Simulation summary

In₃I₂Cl (No. 63) by r2SCAN+rVV10 → heat of formation -0.7 eV per atom
Nb₆Si₂B (No. 189) by DFT-PBE → heat of formation -0.5 eV per atom
CeMgAg₂ (No. 225) by DFT-PBE → heat of formation -0.2 eV per atom
FeCl2 (R-3m) by MACE-MPA-0 (machine-learned potential) (remark: doubtful: it includes the strain energy of another functional's geometry) → heat of formation -0.8 eV per atom; vs measured: formation enthalpy = -341.79 kJ/mol (298.15 K)
SnSb2SeS4 (C2/m), no spin by r2SCAN+rVV10 → heat of formation -0.4 eV per atom
InBNAs (No. 160) by DFT-r2SCAN → heat of formation -0.1 eV per atom
β-GaO(OH) (Pmn21) by DFT-r2SCAN → heat of formation -1.7 eV per atom; vs measured: GaO(OH) (Pnma): formation enthalpy = -705.1 kJ/mol, or -1.827 eV/atom (powder, from solubility measurements and heat-capacity entropy)
WSSe, freestanding sheet by PBE+D3(BJ) → heat of formation -0.6 eV per atom